formula & symmetry & system & functional & remark & result & observed \\
\hline
HgCN$_{2}$ & P2$_{1}$/c, monoclinic & - & r2SCAN+rVV10 & - & E_above_hull 439 meV atom⁻¹; cohesive energy E$_{c}$ 4.10 eV per atom; calculated density 6.65 g/cm3; ΔE$_{f}$ with SOC 0.418 eV per atom & HgCN2 (phase not stated): formation enthalpy 276 kJ/mol (298 K) \\
InGa3N3Sb & Cm & -2.4% biaxial strain in the (001) plane & r2SCAN meta-GGA & - & maximum distance from In to its first-shell neighbors 2.515 angstrom; perpendicular strain ε$_{⊥}$ along the (001) normal 2.776 % & - \\
GaInAg$_{2}$Se$_{4}$ & I-4, tetragonal & - & r2SCAN+rVV10 & - & highest phonon frequency ω$_{max}$ 256 cm-1; highest long-wavelength LO phonon frequency ω$_{LO}$ 256 cm-1; average phonon frequency ⟨ω⟩ 131 cm-1; Debye temperature θ$_{D}$ from the average phonon frequency 252 K; width of the largest phonon bandgap 9 cm-1; vibrational zero-point energy 24.4 meV atom⁻¹ & - \\
defect chalcopyrite Al$_{2}$HgTe$_{4}$ & - & carriers: both & HSE06 hybrid DFT & - & valence-band N$_{v}$*K* at the HSE06 level 0.7; assured hole Fermi surface complexity factor (HSE06) 0.7; HSE06 minimum direct VB1–VB2 splitting near the VBM 0.11 eV; heavier-carrier mean m* from HSE06 0.50 m_0 & - \\
CuPtSr$_{2}$As$_{2}$ & P-6m2, hexagonal & - & HSE06 hybrid DFT & - & lowest ω$_{opt}$(Γ) (< 0 if imaginary) 62.50 cm-1 & - \\
InPtF$_{6}$ & C2/m, monoclinic & - & HSE06 hybrid DFT & - & largest absolute integrated magnetization in any Pt atomic sphere 0.57 μ_B & - \\
film of Ni on a-HfSiO$_{4}$ & - & - & r2SCAN with HSE06 band edges & a learned potential made the glass; doubtful & p-type SBH 4.32 eV & - \\
Sn$_{2}$NaF$_{5}$ & P4$_{2}$/nbc, tetragonal & - & r2SCAN meta-GGA & - & conduction-band effective mass 0.96 m_0 & - \\
Fe$_{4}$BaO$_{7}$ & P6$_{3}$/m, hexagonal & - & r2SCAN+U & - & average volume per atom 13.3 A^3/atom & volume 13.27 Å³/atom (diffraction) \\
In2Ga2B4AsP7 & P1 & P1 order with 32% unlike pairs & evGW@r2SCAN & doubtful: a label or description may not fit the structure that was computed & calculated electronic band gap 1.11 eV & - \\
film of rhombohedral Al$_{2}$O$_{3}$(0001) on GaAs(111)B & - & - & r2SCAN+rVV10 & - & work of separation 1.62 J m⁻²; minimum atom–atom distance between film and substrate 1.89 angstrom; interfacial dipole energy -0.82 eV & - \\
Ga2GeS & Pna21 & - & r2SCAN meta-GGA & - & ΔH$_{f}$ -0.37 eV per atom & - \\
Sr2Cu4GaSi3 & P-4m2 & - & r2SCAN meta-GGA & - & plasma frequency ω$_{p}$ 5.58 eV; root-mean-square Fermi velocity 7.43 ×10⁵ m/s; ρ$_{0}$ × λ 12.0 ×10⁻¹⁶ Ω m²; min. plasma freq. 4.85 eV; plasma frequency along the direction where it is highest 5.91 eV; ρλ product along the best axis 10.6 ×10⁻¹⁶ Ω m² & - \\
AlPt$_{2}$Pd$_{6}$ & C2/m, monoclinic & - & r2SCAN meta-GGA & - & imaginary part of the interband dielectric function at 0.5 eV 118; imaginary part of the interband dielectric function at 0.75 eV 62; imaginary part of the interband dielectric function at 1 eV 43; imaginary part of the interband dielectric function at 1.25 eV 33; imaginary part of the interband dielectric function at 1.5 eV 27; imaginary part of the interband dielectric function at 2 eV 18 & - \\
Bi$_{3}$Mg$_{3}$Ca & R-3, rhombohedral & - & r2SCAN+rVV10 & - & electric field gradient V$_{zz}$ at Ca 0.24 ×10²¹ V/m²; asymmetry parameter of the electric field gradient at Ca 0.00; size of the Ca NMR quadrupolar coupling C$_{Q}$ 0.237 MHz; highest NQR transition frequency for Ca 0.051 MHz; electric field gradient V$_{zz}$ at Mg -0.30 ×10²¹ V/m²; asymmetry parameter of the electric field gradient at Mg 0.54 & - \\
La5Sb4As & I4/mmm & - & r2SCAN+rVV10 & - & solar absorptance α$_{s}$ (opaque) 62 %; light transmittance τ$_{v}$ of a 10 nm layer 41 %; spectral width of the hyperbolic regime 0.00 eV; average imaginary part of the interband relative permittivity (800–2500 nm) 11 & - \\
PbCsBr$_{2}$Cl & Cmcm, orthorhombic & - & r2SCAN+rVV10 & - & electric field gradient V$_{zz}$ at Br -12.0 ×10²¹ V/m²; asymmetry parameter of the electric field gradient at Br 0.27; size of the Br NMR quadrupolar coupling C$_{Q}$ 89.7 MHz; highest NQR transition frequency for Br 45.4 MHz; electric field gradient V$_{zz}$ at Cl 8.15 ×10²¹ V/m²; asymmetry parameter of the electric field gradient at Cl 0.41 & - \\
Ac$_{2}$NHTe & I-4m2, tetragonal & - & r2SCAN meta-GGA & - & shortest Ac–H distance 2.50 angstrom; shortest Ac–N distance 2.50 angstrom; shortest Ac–Te distance 3.65 angstrom & - \\
dolomite (MgCaC$_{2}$O$_{6}$) & - & +1.6% strain along the [11-20] axis, no transverse cell relaxation & GGA-PBEsol & - & lowest ω$_{opt}$(Γ) (< 0 if imaginary) 148.2 cm-1; relative permittivity ε$_{r}$ (electronic contribution, averaged over directions) 2.809; orientationally averaged refractive index in the long-wavelength limit 1.676 & unstrained MgCaC2O6 (dolomite, R-3): refractive index 1.64 (orientation-averaged, visible, relative to air) \\
TiAg$_{2}$Cs$_{2}$S$_{4}$ & C222, orthorhombic & - & GGA-PBEsol & - & static ε$_{r}$ 9.7 & - \\
InSiTe3 & P-31m & holes & HSE06 with spin–orbit coupling & - & Seebeck coefficient S at T = 900 K and doping concentration 1e+18 cm⁻³ 287 uV/K; Seebeck coefficient S at T = 900 K and doping concentration 1e+19 cm⁻³ 459 uV/K; Seebeck coefficient S at T = 900 K and doping concentration 1e+20 cm⁻³ 284 uV/K; Seebeck coefficient S at T = 900 K and doping concentration 1e+21 cm⁻³ 135 uV/K & - \\
hcp Cr & P63/mmc & - & r2SCAN meta-GGA & - & average volume per atom 11.6 A^3/atom & Cr (Im-3m): volume 11.99 Å³/atom (diffraction) \\
HfSc$_{5}$N$_{5}$ & C2/m, monoclinic & - & r2SCAN meta-GGA & - & shortest Sc–N distance 2.18 angstrom; shortest Hf–N distance 2.24 angstrom & - \\
MnTe$_{2}$S$_{6}$ & C2/m, monoclinic & 2D form, 2-layer & r2SCAN+rVV10 & - & cleavage energy E$_{cl}$ 0.29 J m⁻² & - \\